First-principles data

1. BaCa2ZnSe4 (Cmcm): r2SCAN+rVV10 energy above the convex hull 35 meV/atom, atomization energy per atom 4.34 eV/atom, density ρ 4.61 g/cm3
2. Au9Ag2Ba (R-3m): DFT-r2SCAN dNN(Au–Au) 2.71 Å, nearest-neighbour bond length d(Ag–Au) 3.00 Å, nearest-neighbour bond length d(Ba–Au) 3.25 Å
3. Zn4SeS3 (I-42m): DFT-HSE06 calculated band gap 3.09 eV
4. Ru2MoV3 (P4/mmm): DFT-r2SCAN rigidity modulus 110 GPa, tensile modulus 289 GPa, Poisson's coefficient ν 0.31, density ρ 9.13 g/cm3, inverse volume compressibility 255 GPa, AU 0.11
5. BaAu2SnSe4 (I222): DFT-r2SCAN hole conductivity effective mass (directional harmonic mean) 0.560 mₑ
6. Tl2Cs3I3Br2 (I4/mmm): r2SCAN+rVV10 calculated smallest valence-to-conduction band separation at the same k-point 3.53 eV, calculated Eg (with SOC) 3.06 eV
7. MgCuAgSiTe4 (I-4): phonons at Γ and the response to a field (r2SCAN+rVV10) static dielectric constant εs (AMSET input) 10.4, effective POP energy 30 meV
8. InKRb2Cl4 (P2/m): r2SCAN+rVV10 nearest-neighbour bond length d(K–Cl) 3.14 Å, nearest-neighbour bond length d(In–Cl) 3.18 Å, nearest-neighbour bond length d(Rb–Cl) 3.23 Å
9. barium chromate (Pnma): DFT-r2SCAN rigidity modulus 13.2 GPa, tensile modulus 36.7 GPa, Poisson's coefficient ν 0.39, density ρ 4.55 g/cm3, inverse volume compressibility 53.9 GPa, AU 12; vs experimental value: density = 4.5 g/cm³ (orthorhombic, 298 K), bulk modulus = 53 GPa
10. thortveitite-type Mg2As2O7 (C2/m): DFT-r2SCAN calculated smallest valence-to-conduction band separation at the same k-point 4.31 eV
11. lithium iodate (P63): DFT-r2SCAN compression modulus 36 GPa; vs experimental value: bulk modulus = 39.2 GPa (powder)
12. PtZnSb (F-43m): DFT-r2SCAN DOS at the Fermi level 0.33 per eV per atom